{"compound": "Sr4Ni2V2O11", "space_group": "R-3m", "method": "r2SCAN+U", "ΔEf [eV per atom]": -2.62}
{"compound": "SrTa2O6", "space_group": "P4/mmm", "measured": "SrTa2O6 (Pnma): volume = 13.12 Å³/atom (diffraction)", "method": "DFT-r2SCAN", "V/N [Å³ per atom]": 13.7}